First-principles data

In experiments on SrF2 (Fm-3m), the shear modulus is 34.9 GPa (260 K, Hill average of single-crystal elastic constants), the Young's modulus is 89.1 GPa (300 K, Hill average of single-crystal elastic constants), the Poisson's ratio is 0.29, the C11 is 124 GPa (cubic, single crystal, 298 K) and the C12 is 44.6 GPa (at room temperature, on a single crystal). When cubic SrF2 in Fm-3m is calculated with HSEsol, the rigidity modulus μ of the isotropic aggregate is 36.9 GPa, the isotropic modulus of elasticity E is 95.5 GPa, the ν_iso is 0.292, the second-order elastic constant C11 is 132 GPa, the second-order elastic constant C12 is 49.0 GPa and the second-order elastic constant C13 is 49.0 GPa.

Experimentally, GdAlO3 (Pnma) has a shear modulus of 120 GPa (perovskite, isotropic aggregate). We ran B3LYP on gadolinium aluminate perovskite in Pnma, no. 62 and found that its rigidity modulus μ of the isotropic aggregate is 115 GPa, its isotropic modulus of elasticity E is 288 GPa, its ν_iso is 0.251, its second-order elastic constant C11 is 286 GPa, its second-order elastic constant C12 is 127 GPa and its second-order elastic constant C13 is 111 GPa.

Experiment gives BeO (P63mc) a shear modulus of 161.8 GPa (polycrystal, 298 K), a Young's modulus of 345 GPa, a Poisson's ratio of 0.26 (ceramic, 99.5% BeO), a C11 of 470 GPa (bromellite, 298 K), a C12 of 126.5 GPa (single crystal, 300 K) and a C13 of 88 GPa (bromellite). When wurtzite BeO in P63mc is calculated with BEEF-vdW, the rigidity modulus μ of the isotropic aggregate is 159 GPa, the isotropic modulus of elasticity E is 380 GPa, the ν_iso is 0.197, the second-order elastic constant C11 is 432 GPa, the second-order elastic constant C12 is 112 GPa and the second-order elastic constant C13 is 78.2 GPa.

In experiments on BiPdEr (F-43m), the Young's modulus is 110 GPa (half-Heusler, polycrystal, spark plasma sintered, PEM). We ran HSE06+D3 on half-Heusler BiPdEr and found that its rigidity modulus μ of the isotropic aggregate is 50.7 GPa, its isotropic modulus of elasticity E is 131 GPa, its ν_iso is 0.289, its second-order elastic constant C11 is 165 GPa, its second-order elastic constant C12 is 72.5 GPa and its second-order elastic constant C13 is 72.5 GPa.

In the lab, Ca3Cr2Si3O12 (Ia-3d) shows a shear modulus of 92 GPa (uvarovite garnet), a C11 of 304 GPa (uvarovite, garnet, single crystal, 298 K) and a C12 of 91 GPa (uvarovite, garnet, single crystal, 298 K). When Ca3Cr2Si3O12 in Ia-3d is calculated with revTPSS, the rigidity modulus μ of the isotropic aggregate is 88.1 GPa, the isotropic modulus of elasticity E is 222 GPa, the ν_iso is 0.258, the second-order elastic constant C11 is 291 GPa, the second-order elastic constant C12 is 83.4 GPa and the second-order elastic constant C13 is 83.4 GPa.

In experiments on ZrSi2 (Cmcm), the Young's modulus is 263 GPa (293 K) and the Poisson's ratio is 0.22. When orthorhombic zirconium disilicide (ZrSi2) in Cmcm, no. 63 is calculated with vdW-DF3-opt2, the rigidity modulus μ of the isotropic aggregate is 97.8 GPa, the isotropic modulus of elasticity E is 234 GPa, the ν_iso is 0.197, the second-order elastic constant C11 is 240 GPa, the second-order elastic constant C12 is 78.4 GPa and the second-order elastic constant C13 is 88.9 GPa.

Experiment gives ZrW2O8 (P213) a C11 of 161.8 GPa (0 K, resonant ultrasound) and a C12 of 75.5 GPa (0 K, resonant ultrasound). We ran B3LYP on ZrW2O8 in P213 and found that its rigidity modulus μ of the isotropic aggregate is 33.9 GPa, its isotropic modulus of elasticity E is 91.0 GPa, its ν_iso is 0.341, its second-order elastic constant C11 is 150 GPa, its second-order elastic constant C12 is 67.9 GPa and its second-order elastic constant C13 is 67.9 GPa.

Experiment gives BaTiO3 (Pm-3m) a Young's modulus of 120 GPa (cubic, ceramic, above Tc), a C11 of 214 GPa (cubic) and a C12 of 140 GPa (cubic). Experiment gives BaTiO3 (tetragonal, P4mm) a shear modulus of 67 GPa (polycrystal, 293 K) and a Poisson's ratio of 0.332 (polycrystal, 293 K, isotropic average from single-crystal data). When cubic barium titanate is calculated with vdW-DF2, the rigidity modulus μ of the isotropic aggregate is 99.2 GPa, the isotropic modulus of elasticity E is 244 GPa, the ν_iso is 0.230, the second-order elastic constant C11 is 256 GPa, the second-order elastic constant C12 is 98.3 GPa and the second-order elastic constant C13 is 98.3 GPa.

When cattierite (cobalt disulfide) is calculated with PBE, the rigidity modulus μ of the isotropic aggregate is 73.5 GPa, the isotropic modulus of elasticity E is 182 GPa, the ν_iso is 0.242, the second-order elastic constant C11 is 216 GPa, the second-order elastic constant C12 is 68.2 GPa and the second-order elastic constant C13 is 68.2 GPa.

When Zr (P63/mmc) is measured, the shear modulus is 36 GPa (α (hcp)), the Young's modulus is 94.5 GPa, the Poisson's ratio is 0.33 (298 K, crystal bar), the C11 is 143.4 GPa (hcp, single crystal, 298 K), the C12 is 72.8 GPa (hcp, single crystal, 298 K) and the C13 is 65.3 GPa (single crystal, ultrasonic). When α-zirconium in P63/mmc, no. 194 is calculated with OFR2, the rigidity modulus μ of the isotropic aggregate is 40.8 GPa, the isotropic modulus of elasticity E is 107 GPa, the ν_iso is 0.314, the second-order elastic constant C11 is 151 GPa, the second-order elastic constant C12 is 66.4 GPa and the second-order elastic constant C13 is 64.9 GPa.

Experimentally, V2Ta (Fd-3m) has a shear modulus of 47.8 GPa (10 K, resonant ultrasound spectroscopy) and a Poisson's ratio of 0.375 (300 K, resonant ultrasound spectroscopy). Experimentally, V2Ta (alloy, Im-3m) has a Young's modulus of 143.8 GPa (295 K, resonant ultrasound spectroscopy). We ran LDA on C15 V2Ta and found that its rigidity modulus μ of the isotropic aggregate is 36.5 GPa, its isotropic modulus of elasticity E is 104 GPa, its ν_iso is 0.423, its second-order elastic constant C11 is 284 GPa, its second-order elastic constant C12 is 193 GPa and its second-order elastic constant C13 is 193 GPa.

When blue gold (In2Au) is calculated with rVV10, the rigidity modulus μ of the isotropic aggregate is 14.9 GPa, the isotropic modulus of elasticity E is 40.7 GPa, the ν_iso is 0.364, the second-order elastic constant C11 is 68.6 GPa, the second-order elastic constant C12 is 40.7 GPa and the second-order elastic constant C13 is 40.7 GPa.

When 2H-tin disulfide is calculated with vdW-DF2, the rigidity modulus μ of the isotropic aggregate is 16.4 GPa, the isotropic modulus of elasticity E is 41.2 GPa, the ν_iso is 0.259, the second-order elastic constant C11 is 96.5 GPa, the second-order elastic constant C12 is 27.3 GPa and the second-order elastic constant C13 is 11.5 GPa.

When B1 strontium telluride is calculated with revPBE, the rigidity modulus μ of the isotropic aggregate is 19.0 GPa, the isotropic modulus of elasticity E is 47.1 GPa, the ν_iso is 0.236, the second-order elastic constant C11 is 67.0 GPa, the second-order elastic constant C12 is 11.1 GPa and the second-order elastic constant C13 is 11.1 GPa.

As measured, AgGaS2 (I-42d) has a shear modulus of 19 GPa, a Young's modulus of 52 GPa, a Poisson's ratio of 0.37, a C11 of 87.9 GPa (tetragonal, single crystal, 298 K), a C12 of 58.4 GPa (chalcopyrite, Brillouin scattering) and a C13 of 59.2 GPa (tetragonal, single crystal, 298 K). We ran revPBE+D3 on tetragonal silver gallium sulfide and found that its rigidity modulus μ of the isotropic aggregate is 10.4 GPa, its isotropic modulus of elasticity E is 29.7 GPa, its ν_iso is 0.425, its second-order elastic constant C11 is 84.8 GPa, its second-order elastic constant C12 is 56.9 GPa and its second-order elastic constant C13 is 59.0 GPa.

We ran optB86b-vdW on RhAs3 in Im-3 and found that its rigidity modulus μ of the isotropic aggregate is 75.5 GPa, its isotropic modulus of elasticity E is 188 GPa, its ν_iso is 0.244, its second-order elastic constant C11 is 232 GPa, its second-order elastic constant C12 is 67.3 GPa and its second-order elastic constant C13 is 67.3 GPa.